Laboratory data

Experiments find that CoC6O8N8H12 (P-1, Z = 1, 123 K, diffraction) has a cell volume V of 367 Å³. Experiments find that UB12 (ZrB12 type, Fm-3m, 52 atoms per cell, X-ray diffraction) has a cell volume V of 416 Å³.